Simulation summary

## diphosphorus pentoxide [I-4]
GW (G0W0@r²SCAN) results
calculated E<sub>g</sub>: 9.43 eV
observed: P2O5 (amorphous): optical gap 8.6 eV (UV absorption edge)

## AcLaTl<sub>2</sub>Te<sub>3</sub>Se [C2/m], -0.5% (001) biaxial strain
HSE06 hybrid DFT results
calculated E<sub>g</sub>: 1.80 eV

## MgHfF<sub>6</sub> [Fm-3m]
PBEsol0+SOC results
calculated E<sub>g</sub>: 10.50 eV

## Mg<sub>3</sub>AlN<sub>3</sub> [P4/mmm]
TPSS results
calculated E<sub>g</sub>: 0.00 eV

## Tl<sub>4</sub>Ta<sub>2</sub>S<sub>11</sub> [P-1], structure from r2SCAN with the rVV10 vdW correction
HSE06 hybrid DFT results
calculated E<sub>g</sub>: 2.14 eV

## Sb2SeCl [R-3m]
HSE06 hybrid DFT results
calculated E<sub>g</sub>: 0.00 eV

## boron nitride [P-6m2], under 1.5 GPa pressure
rev-vdW-DF2 results
calculated E<sub>g</sub>: 4.27 eV
observed: BN (P-6m2) at ambient pressure: optical gap 6.04 eV (deep-UV cryogenic micro-photoluminescence of the exciton)

## alpha-gallium germanium telluride
HSE06 hybrid DFT results
calculated E<sub>g</sub>: 0.90 eV

## Pd<sub>3</sub>TiSe<sub>4</sub> [P-43m]
HSE06 hybrid DFT results
calculated E<sub>g</sub>: 0.00 eV

## Hf4CN2 [I-4m2]
SOGGA results
calculated E<sub>g</sub>: 0.00 eV

## Zn2STe [P-4m2], +1.6% uniaxial strain along [001]
HSE06 hybrid DFT results
calculated E<sub>g</sub>: 1.89 eV
observed: unstrained ZnS0.5Te0.5 (alloy): band gap 2.36 eV

## Cr<sub>3</sub>Ir<sub>13</sub> [Amm2]
HSE06 hybrid DFT results
calculated E<sub>g</sub>: 0.00 eV

## BaCuSn<sub>2</sub> [Cmmm]
r2SCAN meta-GGA results
calculated E<sub>g</sub>: 0.00 eV

## tin(II) sulfide [P-1]
HSE06 hybrid DFT results
calculated E<sub>g</sub>: 1.02 eV
observed: SnS (Pnma): band gap 1.08 eV (300 K, optical absorption)

## Ba<sub>3</sub>MnTi<sub>2</sub>O<sub>8</sub> [P-3m1]
r²SCAN+U results
calculated E<sub>g</sub>: 3.63 eV

## Rb2BaP4O12 [I-4]
HSE06 hybrid DFT results
calculated E<sub>g</sub>: 7.41 eV

## LaCdSi [P6<sub>3</sub>/mmc]
HSE06 hybrid DFT results
calculated E<sub>g</sub>: 0.00 eV

## Sr2MgSnS5 [Cmc21]
HSE06 hybrid DFT results
calculated E<sub>g</sub>: 1.58 eV

## CsLaO<sub>2</sub> [P6<sub>3</sub>/mmc], at the lattice parameters of FrLaO<sub>2</sub>
r2SCAN meta-GGA results
calculated E<sub>g</sub>: 3.31 eV

## TiMoPt<sub>2</sub>Al<sub>4</sub> [Pmmm]
HSE06 hybrid DFT results
calculated E<sub>g</sub>: 0.00 eV

## Cs<sub>3</sub>Eu<sub>2</sub>Cl<sub>9</sub> [P-3m1]
HSE06 hybrid DFT results
calculated E<sub>g</sub>: 2.23 eV

## ordered OsAs<sub>1.5</sub>P<sub>0.5</sub> [Pm]
HSE06 hybrid DFT results
calculated E<sub>g</sub>: 1.23 eV

## Mo<sub>2</sub>Pt<sub>3</sub>Ag<sub>3</sub> [Amm2]
DFT (PBEsol) results
calculated E<sub>g</sub>: 0.00 eV

## α-Cs3Sb2Cl9 [P321]
r2SCAN meta-GGA results
calculated E<sub>g</sub>: 2.55 eV
observed: optical gap 2.86 eV (single crystal, 295 K, UV-vis absorption edge)

## K<sub>2</sub>HgBrCl<sub>3</sub> [R-3m]
HSE06 hybrid DFT results
calculated E<sub>g</sub>: 3.87 eV

## CsBaPaS<sub>4</sub> [I4mm]
HSE06 hybrid DFT results
calculated E<sub>g</sub>: 2.15 eV

## Al2CS [P-4m2]
DFT (PBEsol) results
calculated E<sub>g</sub>: 0.31 eV

## Pb<sub>2</sub>ScBiO<sub>6</sub> [R-3], under uniaxial strain of +0.75% in the [0001] direction
r2SCAN meta-GGA results
calculated E<sub>g</sub>: 1.80 eV

## STO [Amm2]
HSE06 hybrid DFT results
calculated E<sub>g</sub>: 3.41 eV
observed: SrTiO3 (perovskite, Pm-3m): band gap 3.25 eV (ellipsometry)

## dichromium nitride [P-31m]
r²SCAN0 results
calculated E<sub>g</sub>: 0.44 eV
observed: band gap 0 eV (metallic, no gap)

## Sc2Ge2O7 [Fd-3m]
HSE06 hybrid DFT results
calculated E<sub>g</sub>: 5.60 eV

## Na<sub>5</sub>SbS<sub>4</sub>Br<sub>2</sub> [Amm2]
HSE06 hybrid DFT results
calculated E<sub>g</sub>: 3.37 eV